1. platinum in Fm-3m, no. 225: r²SCAN unit-cell parameter a 3.944 angstrom, volumetric mass density 21.12 g/cm^3, average nearest-neighbor distance ⟨d$_{NN}$⟩ 2.789 angstrom, average distance from Pt to its 12 nearest neighbors 2.789 angstrom [experiment: a = 3.92 Å (cubic), density 21.4 g/cm³ (at STP)]
2. SnSi5C6 in R3, N substituting for C (site 2 of 4), 1 in 24: r²SCAN unit-cell parameter a 5.465 angstrom, lattice parameter c 15.52 angstrom, doped-site bond distance d$_{avg}$, averaged over the 4 nearest neighbours 1.955 angstrom, relative change in mean atomic volume -0.161 %
3. GePtZn$_{2}$ in P6$_{3}$/mmc, no. 194, -3% (0001) biaxial strain: r²SCAN unit-cell parameter a 4.166 angstrom, lattice parameter c 8.090 angstrom, volumetric mass density 10.88 g/cm^3, average nearest-neighbor distance ⟨d$_{NN}$⟩ 2.517 angstrom, shortest bond length from Zn to its first coordination sphere 2.629 angstrom, distance from zinc to the furthest atom in its first coordination sphere 2.832 angstrom
4. Sc2GeSe in C2/m: r²SCAN unit-cell parameter a 6.711 angstrom, b-axis lattice constant 3.873 angstrom, lattice parameter c 6.809 angstrom, volumetric mass density 4.798 g/cm^3, average nearest-neighbor distance ⟨d$_{NN}$⟩ 2.729 angstrom, average distance from Ge to its 6 nearest neighbors 2.704 angstrom
5. elemental rubidium in Im-3m, no. 229: optB88-vdW unit-cell parameter a 5.498 angstrom [experiment: a = 5.585 Å (bcc, not marked as room temperature, probably low temperature)]
6. Ba3Gd2P4S16 in Pbcn: HSEsol unit-cell parameter a 19.019 angstrom, b-axis lattice constant 10.222 angstrom, lattice parameter c 12.685 angstrom [experiment: a = 19.127, b = 10.28, c = 12.648 Å (293 K, diffraction, on the paper's own axes)]
7. C$_{7}$H$_{3}$AtN$_{4}$ in P2$_{1}$, no. 4, pressure: 1.5 GPa: r²SCAN+D3(BJ) unit-cell parameter a 4.204 angstrom, b-axis lattice constant 6.821 angstrom, lattice parameter c 12.96 angstrom, volumetric mass density 3.209 g/cm^3, average nearest-neighbor distance ⟨d$_{NN}$⟩ 1.269 angstrom, average distance from the At site to its first coordination shell 2.178 angstrom
8. Nb$_{5}$Se$_{4}$ in I4/m, no. 87: PBEsol unit-cell parameter a 9.857 angstrom, lattice parameter c 3.403 angstrom [experiment: a = 9.871, c = 3.453 Å (Ti5Te4 type)]
9. Mo$_{7}$Ni in Im-3m, no. 229: PBEsol unit-cell parameter a 6.185 angstrom
10. Ag$_{2}$KP$_{2}$Rb$_{3}$ in Pm, no. 6: r²SCAN unit-cell parameter a 6.394 angstrom, b-axis lattice constant 6.067 angstrom, lattice parameter c 6.510 angstrom
11. ferroelectric LiNbO3 in R3c: BLYP unit-cell parameter a 5.234 angstrom, lattice parameter c 14.166 angstrom [experiment: a = 5.148, c = 13.863 Å (297 K)]
12. Pb$_{4}$SSe$_{4}$Sn in R3m, no. 160: PBEsol unit-cell parameter a 4.264 angstrom, lattice parameter c 52.23 angstrom, volumetric mass density 7.848 g/cm^3, average nearest-neighbor distance ⟨d$_{NN}$⟩ 3.000 angstrom
13. D022 niobium trialuminide, Ag substituting for Al (Ag$_\text{Al}$) (site 1 of 2), 1 out of 27: r²SCAN unit-cell parameter a 3.846 angstrom, lattice parameter c 8.596 angstrom, doped-site bond distance d$_{avg}$, averaged over the 12 nearest neighbours 2.842 angstrom, relative change in mean atomic volume 0.837 %
14. AlFe$_{3}$Ti$_{2}$ in P4/mmm, no. 123: r²SCAN unit-cell parameter a 2.914 angstrom, lattice parameter c 8.673 angstrom, volumetric mass density 6.543 g/cm^3, average nearest-neighbor distance ⟨d$_{NN}$⟩ 2.506 angstrom, shortest bond length from Al to its first coordination sphere 2.512 angstrom, distance from aluminum to the furthest atom in its first coordination sphere 2.914 angstrom
15. Fe$_{3}$MnNiPt in Pmm2, no. 25, pressure: 7.5 GPa: PBEsol (remark: doubtful) unit-cell parameter a 2.532 angstrom, b-axis lattice constant 3.538 angstrom, lattice parameter c 7.547 angstrom, volumetric mass density 11.70 g/cm^3, average nearest-neighbor distance ⟨d$_{NN}$⟩ 2.420 angstrom, shortest bond length from Pt to its first coordination sphere 2.532 angstrom
16. tungsten sulfide selenide in P-6m2, no. 187, Sb substituting for S (Sb$_\text{S}$), 1 out of 8: r²SCAN+rVV10 unit-cell parameter a 3.267 angstrom, lattice parameter c 12.87 angstrom, doped-site bond distance d$_{avg}$, averaged over the 3 nearest neighbours 2.740 angstrom, relative change in mean atomic volume 2.162 %
17. S$_{3}$TaTl in Pnma, no. 62: vdW-DF-cx unit-cell parameter a 9.124 angstrom, b-axis lattice constant 3.476 angstrom, lattice parameter c 14.172 angstrom [experiment: a = 9.228, b = 3.503, c = 14.209 Å (diffraction, on the paper's own axes)]
18. HfRuSc$_{4}$ in P4/mmm, no. 123: r²SCAN unit-cell parameter a 3.235 angstrom, lattice parameter c 12.56 angstrom, volumetric mass density 5.801 g/cm^3, average nearest-neighbor distance ⟨d$_{NN}$⟩ 2.945 angstrom
19. AuY$_{2}$Zn in P4/mmm, no. 123: r²SCAN unit-cell parameter a 3.591 angstrom, lattice parameter c 7.057 angstrom
20. Ga$_{2}$P$_{4}$Sr$_{3}$ in C2/c, no. 15: HSE06 unit-cell parameter a 13.20 angstrom, b-axis lattice constant 10.21 angstrom, lattice parameter c 6.653 angstrom, volumetric mass density 3.896 g/cm^3, average nearest-neighbor distance ⟨d$_{NN}$⟩ 2.601 angstrom, lattice angle β of the conventional cell 90.37 ° [experiment: density 3.931 g/cm³ (monoclinic, single crystal, 200 K, X-ray density)]
21. InIr$_{2}$Y$_{2}$ in Immm, no. 71: r²SCAN unit-cell parameter a 4.380 angstrom, b-axis lattice constant 5.893 angstrom, lattice parameter c 8.320 angstrom, volumetric mass density 10.47 g/cm^3, average nearest-neighbor distance ⟨d$_{NN}$⟩ 2.764 angstrom
22. AlInO$_{6}$W in P-31c, no. 163: r²SCAN unit-cell parameter a 4.982 angstrom, lattice parameter c 9.186 angstrom, volumetric mass density 7.091 g/cm^3, average nearest-neighbor distance ⟨d$_{NN}$⟩ 1.932 angstrom
23. L10 MnPd, +1% (001) biaxial strain: r²SCAN unit-cell parameter a 2.920 angstrom, lattice parameter c 3.509 angstrom, volumetric mass density 8.953 g/cm^3, average nearest-neighbor distance ⟨d$_{NN}$⟩ 2.710 angstrom, shortest bond length from Pd to its first coordination sphere 2.710 angstrom, distance from palladium to the furthest atom in its first coordination sphere 2.920 angstrom [experiment: unstrained MnPd (P4/mmm): a = 2.877, c = 3.585 Å (diffraction)]
24. Rh$_{2}$SnV in I4/mmm, no. 139: r²SCAN unit-cell parameter a 4.113 angstrom, lattice parameter c 7.202 angstrom [experiment: a = 4.062, c = 7.291 Å (tetragonally distorted Heusler)]
25. CsBi3Se5 in Pnma: BEEF-vdW unit-cell parameter a 23.330 angstrom, b-axis lattice constant 4.255 angstrom, lattice parameter c 12.705 angstrom [experiment: a = 22.74, b = 4.171, c = 12.472 Å (293 K, diffraction, on the paper's own axes)]
26. AuCoNa$_{2}$O$_{4}$ in Pm, no. 6, -2% (100) biaxial strain: PBEsol unit-cell parameter a 3.515 angstrom, b-axis lattice constant 5.688 angstrom, lattice parameter c 5.668 angstrom, volumetric mass density 5.638 g/cm^3, average nearest-neighbor distance ⟨d$_{NN}$⟩ 1.966 angstrom, shortest bond length from Na to its first coordination sphere 2.277 angstrom
27. La$_{5}$Si$_{3}$ in I4/mcm, no. 140: MS2 unit-cell parameter a 7.982 angstrom, lattice parameter c 13.725 angstrom [experiment: a = 7.95 Å]
28. Zr4GaSi in I422: r²SCAN unit-cell parameter a 6.651 angstrom, lattice parameter c 5.392 angstrom, volumetric mass density 6.443 g/cm^3, average nearest-neighbor distance ⟨d$_{NN}$⟩ 2.800 angstrom
29. CaPdZn$_{11}$ in P-1, no. 2, Ag substituting for Zn (Ag$_\text{Zn}$) (next to 1 Ca, 1 Pd and 12 Zn), 1 out of 22: r²SCAN unit-cell parameter a 5.110 angstrom, b-axis lattice constant 6.741 angstrom, lattice parameter c 6.818 angstrom, doped-site bond distance d$_{avg}$, averaged over the 14 nearest neighbours 2.908 angstrom, relative change in mean atomic volume 0.634 %
30. ordered Hf$_{0.5}$Zr$_{0.5}$O$_{2}$ in I-4m2, no. 119, pressure: 7.5 GPa: r²SCAN unit-cell parameter a 3.962 angstrom, lattice parameter c 10.39 angstrom, volumetric mass density 6.795 g/cm^3, average nearest-neighbor distance ⟨d$_{NN}$⟩ 2.039 angstrom, shortest bond length from Hf to its first coordination sphere 2.034 angstrom, ΔV/V -3.606 %
31. Cu2CdSnTe4 in I-42m, Na substituting for Cd, 1 in 4: r²SCAN unit-cell parameter a 6.256 angstrom, lattice parameter c 12.43 angstrom, doped-site bond distance d$_{avg}$, averaged over the 4 nearest neighbours 2.929 angstrom, relative change in mean atomic volume 0.555 %
32. GaV3C in Cmcm, orthorhombic, at a pressure of 6 GPa: r²SCAN unit-cell parameter a 2.953 angstrom, b-axis lattice constant 10.03 angstrom, lattice parameter c 7.884 angstrom, volumetric mass density 6.673 g/cm^3, average nearest-neighbor distance ⟨d$_{NN}$⟩ 2.108 angstrom, shortest bond length from C to its first coordination sphere 1.998 angstrom